{"formula": "Nb2ZrTiN4", "sg": "P4mm, #99", "xc": "r2SCAN+SOC", "density of states within about 0.2 eV of the Fermi level [states/eV per atom]": 0.418}
{"formula": "YAuO2", "sg": "P63/mmc", "xc": "DD-r2SCANH with spin-orbit coupling", "excess of the least direct gap over the band gap by DD-r2SCANH [eV]": 0.00}
{"formula": "NaRaF3", "sg": "R-3c, #167", "xc": "r2SCAN+rVV10", "lowest optical vibration at Γ [cm⁻¹]": -15, "highest vibration at Γ, with the longitudinal shift [cm⁻¹]": 443}
{"formula": "SrCaHg4Bi4", "sg": "P2/m, #10", "case": "lattice fixed to that of SrCaCd4Bi4", "xc": "PBE", "theoretical band gap [eV]": 0.0}
{"formula": "TaNbC", "sg": "P3m1, #156", "xc": "PET-OMAD-S (machine-learned potential)", "elastic constant C44 [GPa]": 65.85, "Poisson's ratio (Hill average)": 0.314, "longitudinal speed of sound in a polycrystal [km/s]": 5.337, "transverse speed of sound in a polycrystal [km/s]": 2.779, "elastic Debye temperature [K]": 386.8}
{"formula": "SrPt5Si3", "sg": "Cmcm, #63", "xc": "r²SCAN", "net magnetic moment [μB per atom]": 0.0}
{"formula": "layered LiCrO2", "sg": "R-3m", "xc": "r2SCAN+U", "net magnetic moment [μB per atom]": 0.0}
{"formula": "CaNbO2N", "sg": "Cc, #9", "xc": "r²SCAN", "depth of the polar well [meV per atom]": 29.1, "barrier to reversing the polarisation [meV per atom]": 29.1}
{"formula": "ordered Ge0.25Si0.75", "sg": "P3m1, #156", "case": "(0001) biaxial strain, ε_∥ = +1.6%, ε_⊥ = 0", "xc": "GFN1-xTB (tight binding)", "mean electron effective mass [electron masses]": 0.31}
{"formula": "NaAlSi3O8", "sg": "C2, #5", "case": "element: Na", "xc": "a learned potential, harmonic, on a structure that the potential relaxed and DFT didn't", "lowest optical phonon at Γ (negative if imaginary) by a learned potential [cm⁻¹]": 53, "highest phonon at Γ without the LO shift by a learned potential [cm⁻¹]": 1129, "lowest phonon among the waves that double the cell (negative if imaginary) by a learned potential [cm⁻¹]": 44, "most imaginary phonon (negative, or 0 if there is none) by a learned potential [cm⁻¹]": 0, "top of the phonon spectrum by a learned potential [cm⁻¹]": 1199, "mean phonon frequency by a learned potential [cm⁻¹]": 522}
{"formula": "Mg2NiGa", "sg": "Fm-3m", "xc": "PBEsol", "formation energy [eV per atom]": -0.1}
{"formula": "NbGeSb", "sg": "P4/nmm", "xc": "PET-OMat-S (machine-learned potential)", "volume [Å³ per atom]": 20}
{"formula": "AlAg", "sg": "P4/mmm, #123", "xc": "PBEsol", "volume [Å³ per atom]": 16, "measured": "AlAg (R-3m): volume 17.18 Å³/atom (diffraction)"}
{"formula": "PbSi9", "sg": "I-4, #82", "case": "applied [110]–[001] shear of +3.6%", "xc": "PET-OMAD-S (machine-learned potential)", "energy relative to the unstrained cell [meV/atom]": 4.726, "shear stress [GPa]": 1.970}
{"formula": "TiAsCl", "sg": "P3m1, #156", "case": "(0001) in-plane biaxial strain of -1%", "xc": "GW (G0W0@PBEsol)", "theoretical smallest direct gap [eV]": 1.046}
{"formula": "SnPtSe4", "sg": "C2/m, #12", "case": "atomically thin sheet, 2-layer-thick film", "xc": "PBE+D3(BJ)", "cleavage energy [J/m²]": 0.4}
{"formula": "AlB2-type YB2", "xc": "PBE+SOC", "density of states within about 0.2 eV of the Fermi level [states/eV per atom]": 0.327, "mean Fermi velocity [10⁵ m/s]": 6.045}
{"formula": "YCr4P2", "sg": "P4_2/mnm, #136", "case": "double counting: fixed, kelvin: 600", "xc": "PBEsol+DMFT at 600 K with a fixed double counting", "magnetic ions' share of the states at the poorer edge of the gap by DMFT, taken as 0 if there is no gap or a wide band sets it [%]": 0.0}
{"formula": "SrCu2SiSe4", "sg": "Ama2", "xc": "PBE", "density [g/cm³]": 4.86, "cohesive energy [eV/atom]": 3.71}
{"formula": "CsSO3", "sg": "P6_3mc, #186", "xc": "PBE", "density [g/cm³]": 3.13, "energy above competing phases [meV/atom]": 8, "cohesive energy [eV/atom]": 4.28, "measured": "CsSO3 (hexagonal K1_2, P6322): density 3.49 g/cm³"}
{"formula": "SrTl3", "sg": "P63/mmc", "xc": "PBEsol", "resistivity at 300 K [μΩ cm]": 42}
{"formula": "double perovskite Cs2BiCuBr6", "xc": "r²SCAN", "net magnetic moment [μB per atom]": 0.0}
{"formula": "BaAmO2", "sg": "R-3m, #166", "xc": "r²SCAN", "largest atomic moment [μB]": 5.96, "magnetisation [T]": 0.00, "size of the spin polarisation at Fermi level [%]": 0.0, "lead of parallel spins over the best other order [meV per magnetic atom]": -27}
{"formula": "PtI2", "sg": "C2/m, #12", "xc": "r2SCAN+D4", "net magnetic moment [μB per atom]": 0.0}